formula	space group	system	method	remark	magnetic moment per atom [μ_B/atom]	measured
D03 Fe$_{3}$Ga	Fm$\bar{3}$m, No. 225	-	HSE12	-	0.74	-
Co$_{4}$GePtSi$_{4}$V$_{2}$	I4mm, No. 107	pressurized to 5 GPa	SOGGA	-	0.18	-
Zn2VO(PO4)2	I4cm	-	r²SCAN+U	-	0.00	-
Ti3NbC2N2	R-3m	-	r²SCAN	-	0.00	-
LiBC	P63/mmc	-	r²SCAN	-	0.00	-
Ni$_{3}$Pt	R$\bar{3}$m, No. 166	+4.5% shear deformation between [1$\bar{1}$00] and [0001]	r²SCAN	-	0.65	unstrained Ni0.75Pt0.25 (alloy): saturation moment per atom = 0.44 μB
Li$_{3}$Nb$_{4}$O$_{12}$V	P1, No. 1	-	r²SCAN	-	0.10	-
Ag$_{3}$Fe$_{5}$NiPt	Pmm2, No. 25	-	GGA-PBEsol	-	1.50	-
CuMgS$_{4}$Sn	Imma, No. 74	-	r²SCAN	-	0.00	-
Cs3Cu2F7	I4/mmm	-	r²SCAN	-	0.00	-
Fe$_{3}$MoO$_{6}$	R3, No. 146	-	r²SCAN+U	-	0.20	-
Ca$_{2}$GePt$_{6}$	C2/m, No. 12	-	r²SCAN	-	0.00	-
CMnSc$_{2}$Zn	P4/mmm, No. 123	-	r²SCAN	-	0.00	-
Th3P4-type Ce$_{3}$S$_{4}$	-	-	r²SCAN	-	0.57	-
La3FeAl2O9	Cmmm	+1.6% uniaxial strain along [010], other dimensions held	AM05	-	0.28	-
Al$_{2}$CoFeIr$_{2}$Mn$_{2}$	P$\bar{4}$m2, No. 115	-	LDA (VWN)	-	0.88	-
As$_{2}$EuMgZn	P3m1, No. 156	-	r²SCAN	-	1.40	-
VTe	Cmcm	-	LDA	-	0.00	-
CaPt4O5	I4/m	-	r²SCAN+rVV10	-	0.00	-
RaS$_{16}$V$_{12}$	Cm, No. 8	-	r²SCAN	-	0.00	-
GeRh$_{4}$Sb$_{3}$Sr$_{2}$	P$\bar{4}$m2, No. 115	-	r²SCAN	-	0.04	-
FePt$_{2}$Zn	P4/mmm, No. 123	-	r²SCAN	-	0.93	-
YTiInAl	P4mm	-	MS-B86bl	not the ground state	0.26	-
Laves phase Fe$_{3}$GeU$_{2}$	-	-	r²SCAN	-	0.33	saturation moment per atom = 0.1667 μB (2 K, magnetisation)
La2Cr2O3Te2	I4/mmm	-	r²SCAN	not the ground state	0.89	-
GaLa$_{3}$Te$_{2}$	Fddd, No. 70	-	HSE	-	0.00	-
MnInTiSe₃	P2₁/m	-	r²SCAN	-	0.00	-
HoCdMnScO6	P21	-	r²SCAN+U	4f moments left out	0.00	-
CrCsH$_{6}$Rb$_{2}$	Fm$\bar{3}$m, No. 225	-	r²SCAN	-	0.00	-
BaCa$_{2}$O$_{5}$Rh	Immm, No. 71	-	r²SCAN	-	0.00	-
Sc5Co2Ag	I4/mcm	-	r²SCAN	-	0.03	-
RbSbZn	P4/nmm, No. 129	-	r²SCAN+rVV10	-	0.00	-